formula, space group, system, functional, volume [Å³ per atom], experimental value
Y6CuSe5, #12, -, r2SCAN, 24.1, -
Cu3AlS4, #121, uniaxial strain ∥ [001]: +1.5%, PET-MAD-S 1.6 (machine-learned potential), 17.9, -
Fr4ZnAs2, #166, -, PBEsol, 45.4, -
copper silver selenide, #194, -, PBEsol, 17.0, AgCuSe (Pmmn): volume 17.57 Å³/atom (diffraction)